Calculated properties

r²SCAN+U predicts that MnO (manganous oxide) (P-6m2) has an E_f of -1.9 eV/atom. Experiment gives MnO (Fm-3m) a formation enthalpy of -385.2 kJ/mol, or -1.996 eV/atom (powder, tabulated thermochemical value).
AM05 gives CaZn2O3 (I4/mmm) (remark: doubtful: it includes the strain energy of another functional's geometry) an E_f of -2.0 eV/atom.
GGA-PBE predicts that B4Rh5Sr2 (Fmmm) has an E_f of -0.6 eV/atom.
GGA-PBEsol predicts that HfZrC2 (P-6m2) has an E_f of -0.7 eV/atom.
r²SCAN predicts that SrZrO3 (strontium zirconium trioxide) (R-3c) has an E_f of -3.6 eV/atom. In experiments on SrZrO3 (Pnma), the formation enthalpy is -422.6 kcal/mol (298 K).
PET-OMAD-S (machine-learned potential) predicts that K7LiS4 (P-43m) has an E_f of -1.1 eV/atom.
GGA-PBE predicts that Hf2VY (Pmm2) has an E_f of 0.3 eV/atom.
vdW-DF-cx predicts that As2Sn2Sr (R-3m) has an E_f of -0.6 eV/atom.
GGA-PBE predicts that NaO6W2 (P4/mmm) has an E_f of -2.2 eV/atom.
GGA-PBE gives Os5Ta3 (Cmmm) an E_f of -0.2 eV/atom.
r²SCAN+U gives F6FeLi2Na (P-31c) an E_f of -2.9 eV/atom.
r²SCAN gives CaPt2B (P6222) an E_f of -0.9 eV/atom.
r²SCAN gives ThRhSi (I41md) an E_f of -1.0 eV/atom.
r²SCAN gives BaF6Th (P-6m2) an E_f of -4.3 eV/atom.
GGA-PBEsol predicts that Th2Pd2Sn (P4/mbm) has an E_f of -0.9 eV/atom.
r²SCAN+rVV10 gives BaCaSb (I4/mmm) an E_f of -1.2 eV/atom.
r²SCAN+rVV10 gives GeH2 (germanium dihydride) (Pnma) an E_f of 0.1 eV/atom.
r²SCAN gives stishovite (silicon(IV) oxide) an E_f of -2.9 eV/atom. When it is measured, the formation enthalpy is -874.4 kJ/mol (stishovite, 298 K).
GGA-PBEsol gives HfTiNbN3 (I4mm) an E_f of -1.7 eV/atom.
r²SCAN predicts that K2O4Zn3 (C2/c) has an E_f of -1.6 eV/atom.
r²SCAN predicts that AlBiIrO6 (P312) has an E_f of -1.6 eV/atom.
PET-OMAD-S (machine-learned potential) gives HgS3Zn2 (P3m1) an E_f of -0.6 eV/atom.
r²SCAN predicts that Al3Au2Mg3Pt (P-62m) has an E_f of -0.6 eV/atom.
MACE-MPA-0 (machine-learned potential) predicts that antiperovskite IK3O has an E_f of -1.4 eV/atom.